Simulation summary

PET-OMat-S (machine-learned potential) run on CdPb4Te2Se3 (Cm) (remark: without LO-TO splitting) finished: highest-frequency Γ mode without LO–TO splitting = 133 cm^-1
DFT-PBEsol run on Tl2SCl6 (Immm), on the lattice of K2SCl6 (remark: without LO-TO splitting) finished: highest-frequency Γ mode without LO–TO splitting = 343 cm^-1
PET-OMat-S (machine-learned potential) run on Sc4PtNi2Ga (R-3m) (remark: without LO-TO splitting) finished: highest-frequency Γ mode without LO–TO splitting = 245 cm^-1
r2SCAN+D3(BJ) run on Sc2AsPSe8 (No. 5) (remark: without LO-TO splitting) finished: highest-frequency Γ mode without LO–TO splitting = 425 cm^-1
DFT (r2SCAN) run on AlGa3In4P8 (No. 115) (remark: without LO-TO splitting) finished: highest-frequency Γ mode without LO–TO splitting = 439 cm^-1
DFT (r2SCAN) run on PbHfO4 (No. 47) (remark: without LO-TO splitting) finished: highest-frequency Γ mode without LO–TO splitting = 736 cm^-1
r2SCAN+rVV10 run on VOF3 (No. 14) (remark: without LO-TO splitting) finished: highest-frequency Γ mode without LO–TO splitting = 1125 cm^-1
PET-MAD-S 1.6+D3(BJ) (machine-learned potential) run on C18H10Cl2N2O4 (P21/c), at 6 GPa (remark: without LO-TO splitting) finished: highest-frequency Γ mode without LO–TO splitting = 3300 cm^-1
r2SCAN+U run on SnMnMgO4 (No. 74) (remark: without LO-TO splitting) finished: highest-frequency Γ mode without LO–TO splitting = 625 cm^-1
DFT (r2SCAN) run on RuErBa2O6 (No. 225) (remark: without LO-TO splitting) finished: highest-frequency Γ mode without LO–TO splitting = 776 cm^-1
WC run on Al2ZnV (No. 119) (remark: without LO-TO splitting) finished: highest-frequency Γ mode without LO–TO splitting = 374 cm^-1
DFT (r2SCAN) run on BaTeO3 (P21/m) (remark: without LO-TO splitting) finished: highest-frequency Γ mode without LO–TO splitting = 748 cm^-1 [lab value: highest zone-centre phonon 750 cm⁻¹ (infrared absorption)]
r2SCAN+rVV10 run on Sr14Sn3As12 (R3) (remark: without LO-TO splitting) finished: highest-frequency Γ mode without LO–TO splitting = 214 cm^-1
DFT-PBEsol run on AlMo4GeC2 (No. 187) (remark: without LO-TO splitting) finished: highest-frequency Γ mode without LO–TO splitting = 620 cm^-1
MACE-MPA-0+D3(BJ) (machine-learned potential) run on Ca3PBrI2 (No. 6) (remark: without LO-TO splitting) finished: highest-frequency Γ mode without LO–TO splitting = 305 cm^-1
DFT (r2SCAN) run on PtLa2S (No. 166) (remark: without LO-TO splitting) finished: highest-frequency Γ mode without LO–TO splitting = 211 cm^-1
DFT (r2SCAN) run on rock-salt TiC (Fm-3m), -1% uniaxial strain along [111] (remark: without LO-TO splitting) finished: highest-frequency Γ mode without LO–TO splitting = 522 cm^-1
DFT (r2SCAN) run on AlSiCN (No. 156) (remark: without LO-TO splitting) finished: highest-frequency Γ mode without LO–TO splitting = 801 cm^-1
DFT-PBEsol run on Al2MgCo4Mn (No. 47) (remark: without LO-TO splitting) finished: highest-frequency Γ mode without LO–TO splitting = 413 cm^-1
HSE12+SOC run on LuTaS4 (C2/c) (remark: without LO-TO splitting) finished: highest-frequency Γ mode without LO–TO splitting = 451 cm^-1
rVV10 run on TiHf2Se3S3 (No. 1), under 3 GPa (remark: without LO-TO splitting) finished: highest-frequency Γ mode without LO–TO splitting = 316 cm^-1
DFT-PBEsol run on La3KCs2Te6 (No. 12), same cell size and shape as Cs2KAc3Te6 (remark: without LO-TO splitting) finished: highest-frequency Γ mode without LO–TO splitting = 131 cm^-1
DFT-PBEsol run on In2Mn (No. 123) (remark: without LO-TO splitting) finished: highest-frequency Γ mode without LO–TO splitting = 248 cm^-1
HSEsol run on InTi2 (No. 63) (remark: without LO-TO splitting) finished: highest-frequency Γ mode without LO–TO splitting = 297 cm^-1